We ran r2SCAN on La3Pd7Ge4 in C2/m and found that its colour CIELAB (L*) is 76, its colour CIELAB (a*) is -2, its colour CIELAB (b*) is 2 and its colour CIELAB (C*) is 3.

When FeSe2 (Pnnm) is measured, the volume is 16.52 Å³/atom (198 K, diffraction). We ran r2SCAN+rVV10 on FeSe2 in P-3m1 and found that its volume is 19.5 Å³ per atom.